Calculated properties

Within r2SCAN, Ge3Pb (R3m, No. 160) (on the lattice of SnGe3) (remark: without LO-TO splitting) is found to have a highest zone-center phonon of 279 cm-1.
Within PET-OMat-S (machine-learned potential), Mo2V7 (C2/m, No. 12) (remark: without LO-TO splitting) is found to have a highest zone-center phonon of 258 cm-1.
Within SevenNet-l3i5 (machine-learned potential), OsPt4 (I4/m) (remark: without LO-TO splitting) is found to have a highest zone-center phonon of 169 cm-1.
Within r2SCAN, GdRuO4 (C2/c) (remark: without LO-TO splitting) is found to have a highest zone-center phonon of 754 cm-1.
Within r2SCAN, magnesium oxide (P6_3mc, No. 186) (remark: without LO-TO splitting) is found to have a highest zone-center phonon of 666 cm-1. In experiments on MgO (rocksalt, Fm-3m), the highest zone-centre phonon is 401 cm⁻¹ (powder, IR absorption).
Within HSEsol, ordered AgGaTe1.5Se0.5 (C2, No. 5) (remark: without LO-TO splitting) is found to have a highest zone-center phonon of 232 cm-1.
Within EAM (force field), AgCu4Pt2 (R3m, No. 160) (remark: without LO-TO splitting) is found to have a highest zone-center phonon of 255 cm-1.
AlSi2Y2 (Immm, No. 71) (-0.5% biaxial strain in the (001) plane) was studied in HISS (remark: without LO-TO splitting), where its highest zone-center phonon equals 411 cm-1.
Within MACE-MPA-0 (machine-learned potential), Ru3W (I4/mmm, No. 139) (remark: without LO-TO splitting) is found to have a highest zone-center phonon of 152 cm-1.
ordered LiAlSe0.5S1.5 (C2, No. 5) was studied in r2SCAN (remark: without LO-TO splitting), where its highest zone-center phonon equals 435 cm-1.
Within PBEsol, SrSn2As2 (R-3m) (remark: without LO-TO splitting) is found to have a highest zone-center phonon of 188 cm-1.
TeSe2 (R-3m) was studied in r²SCAN+rVV10 (remark: has imaginary modes; without LO-TO splitting), where its highest zone-center phonon equals 221 cm-1.
Within PET-OMat-S (machine-learned potential), FePdPtTa (I-4m2, No. 119) (+2% biaxial strain in the (001) plane) (remark: without LO-TO splitting) is found to have a highest zone-center phonon of 187 cm-1.
Within r²SCAN+rVV10, mercury(II) orthoborate (R-3c, No. 167) (remark: without LO-TO splitting) is found to have a highest zone-center phonon of 1323 cm-1.
Within HSE06, SrLaAg2Sb2 (P-3m1) (remark: without LO-TO splitting) is found to have a highest zone-center phonon of 166 cm-1.
AlBa2BiS5 (Cmc2_1, No. 36) was studied in r²SCAN+rVV10 (remark: without LO-TO splitting), where its highest zone-center phonon equals 485 cm-1.
Within PBEsol, ordered Si0.5Sn0.5 (P6_3mc, No. 186) (at 4 GPa) (remark: without LO-TO splitting) is found to have a highest zone-center phonon of 365 cm-1.
Within r²SCAN+rVV10, C4H4O4N2 (P2_1/c, No. 14) (remark: without LO-TO splitting) is found to have a highest zone-center phonon of 3229 cm-1.
HfSn2PtS8 (C2/m) (+1.5% biaxial strain in the (100) plane) was studied in r2SCAN (remark: without LO-TO splitting), where its highest zone-center phonon equals 339 cm-1.
ordered Hf0.5Zr0.5Mo (P4/mmm, No. 123) was studied in PET-OMAD-S (machine-learned potential) (remark: without LO-TO splitting), where its highest zone-center phonon equals 207 cm-1.
LiNiZn5 (P4/mmm, No. 123) was studied in PBEsol (remark: without LO-TO splitting), where its highest zone-center phonon equals 376 cm-1.
Within SOGGA, NiTa3 (Pm-3n, No. 223) (remark: without LO-TO splitting) is found to have a highest zone-center phonon of 277 cm-1.
ordered Hf0.5Zr0.5TaSi (Fmm2, No. 42) was studied in PET-MAD-S 1.6 (machine-learned potential) (remark: without LO-TO splitting), where its highest zone-center phonon equals 375 cm-1.
CoRh7 (Fm-3m, No. 225) was studied in HISS (remark: not the ground state; without LO-TO splitting), where its highest zone-center phonon equals 256 cm-1.